DFT-r2SCAN predicts that intermetallic FeRuIr6 [#123] has a K_0 of 335 GPa.
Measurements on TiCaO3 (Pnma) find a bulk modulus of 181 GPa (orthorhombic perovskite, 300 K, high-pressure XRD equation of state). r²SCAN+U predicts that perovskite TiCaO3 [#62] has a K_0 of 190 GPa.